Calculated properties

Formula & Space group & Functional & Remark & Result & measured \\
\hline
PbFCl-type neodymium oxychloride & - & HSE06 & 4f levels left out & calculated least direct gap 5.99 eV & NdOCl (P4/nmm): band gap 4.57 eV (nanostructure) \\
RbPmMo₂O₈ & P3̄m1, trigonal & HSE06 & 4f levels left out & calculated least direct gap 5.58 eV & - \\
PmTb₂HoN₄ & P2/m, monoclinic & HSE06 & 4f levels left out & calculated least direct gap 0.74 eV & - \\
Na₄CoTeO₆ & P2/c, monoclinic & HSE06 & - & calculated least direct gap 3.44 eV; calculated band gap with spin-orbit coupling 3.37 eV & - \\
Ba₃Ga₂ZrO₈ & P3̄m1, trigonal & r2SCAN & - & calculated least direct gap 4.53 eV & - \\
NaCaTlSn & F4̄3m, cubic & HSE06 & - & calculated least direct gap 0.54 eV; calculated band gap with spin-orbit coupling 0.00 eV & - \\
Be₂HfF₈ & P4/nnc, tetragonal & r2SCAN0 & - & calculated least direct gap 10.43 eV; density 4.46 g/cm³; energy above competing phases 24 meV/atom & - \\
TlAcI₄ & C2/m, monoclinic & HSE06 & - & calculated least direct gap 3.25 eV; calculated band gap with spin-orbit coupling 2.95 eV; calculated least direct gap with spin-orbit coupling 3.10 eV & - \\
Li4PdCrO6 & C2 & HSE06 & - & calculated least direct gap 2.44 eV & - \\
CsCu₂I₃ & Cmcm, orthorhombic & PBE0 & - & calculated least direct gap 4.16 eV & - \\
Ca2YAgAsBr5 & P3m1 & HSE06 & - & calculated least direct gap 1.61 eV; calculated band gap with spin-orbit coupling 1.11 eV & - \\
ZnHf₂O₅ & Cc, monoclinic & r2SCAN & - & calculated least direct gap 2.31 eV & - \\